Calculated properties

According to r2SCAN, Ho1 Na1 O4 Si1 in Pnma has a volume of 12.9 Å³/atom. In the lab, unstrained HfSiO4 (I41/amd) shows a volume of 10.73 Å³/atom (diffraction). At the r2SCAN-L level, HfSiO4 in I41/amd (-1% biaxial strain in the (001) plane) shows a volume of 10.6 Å³/atom. At the PBEsol level, Au1 Ca1 Ga6 in P4/mmm shows a volume of 19.4 Å³/atom. At the GFN1-xTB (tight binding) level, Ge5 Si1 Sn4 in Cm shows a volume of 26.8 Å³/atom. According to r2SCAN, N2 Ni1 Th1 in I4/mcm has a volume of 12.8 Å³/atom. At the MACE-MPA-0 (machine-learned potential) level, Al1 Ga3 N3 P1 in R3m (biaxial ε_∥ = +2%, (0001) plane) shows a volume of 13.9 Å³/atom. According to r2SCAN+D3(BJ)-ATM, Pd1 Rh2 Zn3 in P4/mmm has a volume of 13.4 Å³/atom. As measured, CaH2 (Pnma) has a volume of 12.23 Å³/atom (293 K, diffraction). According to PBEsol, calcium hydride (CaH2) in P42/mnm has a volume of 15.2 Å³/atom.